In experiments on Ag5Sr (hexagonal, P6/mmm) at ambient pressure, the density is 8.16 g/cm³. We ran DFT (r2SCAN) on cubic Ag₅Sr in F4̄3m, no. 216 (under 2 GPa) and found that its length of lattice vector a is 7.870 Å, its theoretical density is 8.543 g cm⁻³, its average nearest-neighbor distance is 2.932 Å, its minimum distance from Sr to its nearest neighbors is 3.265 Å, its longest Sr bond length in the first coordination shell is 3.408 Å and its ΔV/V is -2.643 %. When Rb2PO3 in C2/m is calculated with r²SCAN+rVV10, the formation energy per atom is -2.31 eV/atom. We ran DFT (r2SCAN) on orthorhombic MgO₆Si₂Zn in Pbca, no. 61 and found that its magnitude of e²qQ/h at the Zn site is 27.1 MHz and its maximum zinc nuclear quadrupole resonance (NQR) frequency is 8.02 MHz. When tetragonal InMgPt₂Sr in I4̄m2, no. 119 is calculated with DFT (r2SCAN), the elastic tensor component C11 is 110 GPa, the elastic tensor component C12 is 59.7 GPa, the elastic tensor component C13 is 75.7 GPa, the elastic tensor component C33 is 145 GPa, the elastic tensor component C44 is 25.4 GPa and the elastic tensor component C66 is 30.7 GPa. When orthorhombic MgSiSr (001) in Pnma, no. 62 is calculated with DFT (r2SCAN), the γ_surf is 0.80 J/m^2. We ran r²SCAN with HSE06 band edges on a N_O center in pucherite (BVO) (Wyckoff 8d, x = 0.15, y = 0.31, z = 0.04, optimal growth conditions for forming this defect) and found that its defect formation energy E^f for a mid-gap Fermi level is 2.76 eV. We ran DFT (r2SCAN) on H migration by the interstitial mechanism in GaAs in F-43m (zinc-blende, charge +1) and found that its 3D migration barrier is 0.67 eV. When triclinic C₁₄H₂₆MgO₂₀S₂ in P1̄, no. 2 is calculated with r²SCAN+rVV10, the energy above the convex hull is 102 meV/atom, the cohesive energy is 4.58 eV/atom and the theoretical density is 1.70 g cm⁻³. We ran MACE-MPA-0 (machine-learned potential) on monoclinic GaN₆Y₅ in P2/m, no. 10 and found that its Hill-averaged shear modulus GH is 54.93 GPa, its modulus of elasticity (Hill average) is 145.5 GPa, its Poisson's ratio νH in the Hill approximation is 0.324, its polycrystalline longitudinal sound velocity is 6.019 km/s, its polycrystalline shear wave velocity is 3.071 km/s and its ΘD (elastic) is 422.9 K. When a V_P center in tetragonal Mg₂P₄SiSn in I4̄, no. 82 is calculated with DD-RSH-CAM, the (0/-) CTL above the VBM is 1.70 eV and the (0/-) CTL below the CBM is 0.80 eV. We ran r²SCAN+U on monoclinic Cs₂LaNp₃O₁₂ in C2/m, no. 12 and found that its 6d orbital population per Np atom (occupied states) is 1.7, its occupied Np 6d band center relative to the valence band maximum is -3.15 eV, its 5f orbital population per Np atom (occupied states) is 3.5, its occupied Np 5f band center relative to the valence band maximum is -1.52 eV, its 2p orbital population per O atom (occupied states) is 4.5 and its occupied O 2p band center relative to the valence band maximum is -2.03 eV. We ran r²SCAN+rVV10 with HSE06 band edges on P63mc Ru7B3(0001) on Fm-3m Rb2SnCl6(111) (remark: this method failed a lab check: a barrier's change between two metals on one substrate) and found that its n-type Schottky barrier is 0.979 eV and its p-type Schottky barrier is 2.80 eV. We ran DFT (r2SCAN) on Y3ThRu4 in R-3m and found that its λ at the reflectance dip is 480 nm and its minimum reflectance of the dip is 42 %. When monoclinic AlLaRu in C2/m, no. 12 is calculated with MACE-MPA-0 (machine-learned potential), the formation energy per atom is -0.48 eV/atom. When Li4MnSi2O7 in Cc is calculated with r²SCAN+U, the valence band effective density of states Nv at 300 K is 5.4e+20 cm⁻³, the splitting between the top valence band and the next same-spin band is 0.00 eV and the energy separation between the spin-up and spin-down valence-band maxima is 0.91 eV. We ran r²SCAN+rVV10 on ZnIn2TeSe3 in P1 and found that its NN Zn–Se separation is 2.47 Å, its NN In–Se separation is 2.60 Å and its NN Zn–Te separation is 2.64 Å. When hexagonal AlHfSc in P6₃/mmc, no. 194 is calculated with DFT (r2SCAN), the density of electronic states at εF is 0.88 per eV per atom. We ran r²SCAN+U+rVV10 on Mg2MnF6 in P42/mnm (temperature: 300, grain: 20) (remark: without scattering by spins) and found that its largest principal value of the r2SCAN+U BTE lattice thermal conductivity tensor at 300 K is 9.67 W/m·K, its average lattice thermal conductivity of the isotopically pure crystal at 300 K (BTE, r2SCAN+U) is 8.73 W/m·K, its lattice thermal conductivity along the a axis at 300 K from the Boltzmann transport equation with r2SCAN+U is 8.16 W/m·K, its b-axis κL at 300 K from the phonon BTE with r2SCAN+U is 8.16 W/m·K and its κph ∥ c (300 K, BTE, r2SCAN with Hubbard U) is 9.67 W/m·K. When a film of Pt₃Mn on a-ZrO₂ is calculated with DFT (r2SCAN) (remark: a learned potential made the glass), the work function of the separated electrode is 5.042 eV and the W_sep (unrelaxed) is 1.941 J/m^2. We ran r²SCAN with HSE06 band edges on interstitial Ba in Ba3AlF9 in Pnma (in the growth that favours it most) and found that its E_f(q = +2, EF = E_VBM) is -8.61 eV. Experimentally, unstrained MgWO4 (P2/c) has a refractive index of 1.988 (at 633 nm, least principal value, prism coupler). We ran HSE06+BSE on wolframite-type MgWO4 in P2/c (-1.5% uniaxial strain along [010]) and found that its Eb^exc of the direct-exciton ground state is 1.177 eV, its spectral position of the lowest-energy bright exciton is 4.030 eV and its 589 nm refractive index with excitonic contributions included is 2.197. We ran DFT (r2SCAN) on tetragonal CdMgSe₂ in P4̄m2, no. 115 and found that its high-frequency dielectric constant ε∞ (r2SCAN) is 5.18. When orthorhombic Sc₄Se₃Sn in Cmmm, no. 65 (-2.25% (010) biaxial strain, out-of-plane dimension fixed) is calculated with DFT-PBEsol, the D(E) averaged from about 0.2 eV below to about 0.2 eV above EF is 0.452 states/eV per atom, the strain energy Es is 15.72 meV/atom and the mean in-plane normal stress in the tension-positive convention is -5.727 GPa. When Ti4TaB6 in Cmmm is calculated with DFT (r2SCAN), the theoretical density is 6.52 g cm⁻³, the formation energy with respect to competing phases is 41 meV/atom, the cohesive energy is 6.73 eV/atom and the density of states at the Fermi energy is 0.41 per eV per atom. When NH4Fe(HCO2)Cl2 in C2/c is calculated with r²SCAN+U+rVV10, the conduction-band effective mass is 10.00 m₀. When a H_As center in cubic indium arsenide in F4̄3m, no. 216 is calculated with r²SCAN+rVV10 with HSE06 band edges (remark: further charges may be stable), the (2+/0) CTL above the VBM is 0.31 eV and the (2+/0) CTL below the CBM is 0.11 eV. When rhombohedral SeTe₂ (112̄0) in R3m, no. 160 (terminated by half a plane of SeTe2, with SeTe2 beneath, from the bulk band edges) is calculated with r²SCAN+rVV10, the E_vac − E_CBM is 4.72 eV. We ran r²SCAN+rVV10 on Cs3La2CeTe6 in C2/m and found that its energy above the convex hull is 0.0 meV/atom, its cohesive energy is 4.25 eV/atom, its theoretical density is 5.14 g cm⁻³ and its ΔEf with SOC is -1.727 eV/atom. We ran DFT (r2SCAN) on tetragonal Pd₅Pt₄V₄ in I4/m, no. 87 and found that its largest on-site spin moment (sphere-integrated) is 1.50 μB, its mean spin-splitting energy over the uppermost 1 eV of the occupied bands is 0.067 eV, its average spin splitting in the lowest 1 eV of unoccupied states is 0.070 eV, its maximum current spin polarization is 31 % and its energy of the lowest competing magnetic order relative to the lowest altermagnetic order is 4.4 meV per magnetic atom. When Si–Sb–Se glass (14 at.% Si, 15 at.% Sb and 71 at.% Se) is calculated with r²SCAN with HSE06's shift (remark: a learned potential made the glass; this method failed a lab check: Tauc gap, between like materials), the calculated optical band gap Eg from the Tauc plot is 1.693 eV. We ran DFT (r2SCAN) on tetragonal B₂CoRu₅Zr₂ in P4/mbm, no. 127 and found that its magnitude of e²qQ/h at the Co site is 21.2 MHz, its maximum cobalt nuclear quadrupole resonance (NQR) frequency is 4.54 MHz, its principal component of the electric field gradient at the boron site is 0.16 ×10²¹ V/m², its (Vxx − Vyy)/Vzz at the B site is 0.10, its magnitude of e²qQ/h at the B site is 0.154 MHz and its maximum boron nuclear quadrupole resonance (NQR) frequency is 0.077 MHz. When La4SbS3 in Pmmm is calculated with r²SCAN+rVV10, the 5d orbital population per La atom (occupied states) is 2.1, the 4f orbital population per La atom (occupied states) is 0.2, the barycentre of the filled part of the La 4f band referenced to the Fermi energy is -2.26 eV, the 5s orbital population per Sb atom (occupied states) is 1.4, the barycentre of the filled part of the Sb 5s band referenced to the Fermi energy is -9.34 eV and the 5p orbital population per Sb atom (occupied states) is 3.6.